First-principles data

compound; symmetry; system; method; remark; result; experiment
amorphous Si₆₄N₃₆ (ρ = 2.738 g/cm³); -; -; r²SCAN with HSE06's shift; "a learned potential made the glass; this method failed a lab check: refractive index"; refractive index at 633 nm 3.057; -
F-43m SiGe(110) on P63/mmc AgCoO2(10-10); -; -; r²SCAN+rVV10 with HSE06 band edges; -; "band offset VBM(SiGe) − VBM(AgCoO₂) 1.42 eV; band offset CBM(SiGe) − CBM(AgCoO₂) -0.368 eV"; -
Hg4OF6; P63mc; -; r2SCAN; -; "Vzz at the O nucleus 1.97 ×10²¹ V/m²; quadrupole asymmetry parameter for oxygen 0.00; O NQCC (absolute value) 1.22 MHz; highest NQR transition frequency for O 0.366 MHz"; -
triclinic Tl₄Mo₅O₁₇; P-1, no. 2; -; r2SCAN; -; E_form -1.88 eV/atom; -
monoclinic Rb₂AuAgSe₂; C2/m, no. 12; -; DD-r²SCANH; -; theoretical minimum direct energy gap 3.337 eV; -
GaAl2N3; P4/nmm; -2.4% biaxial strain in the (110) plane; PBEsol+D3(BJ); -; theoretical minimum direct energy gap 2.245 eV; GaAl2N3 (alloy, P63mc): band gap = 4.87 eV (film, optical transmittance and reflectance)
tetragonal Ir₂AlB₂; I4/mmm, no. 139; -; r2SCAN; -; "volume-normalised absorption cross-section of a small spherical particle in water over 400–700 nm 13 μm²/μm³; volume-normalised absorption cross-section of a small spherical particle in water over 700–1350 nm 8.3 μm²/μm³"; -
rhombohedral Ba₄Ir₃TaO₁₂; R-3m, no. 166; -; r2SCAN; -; "band gap pressure coefficient 12.6 meV/GPa; theoretical slope of Eg versus the natural logarithm of volume -1.83 eV; theoretical aV (lowest direct gap) -2.74 eV; bulk modulus −V(∂P/∂V) 146 GPa"; -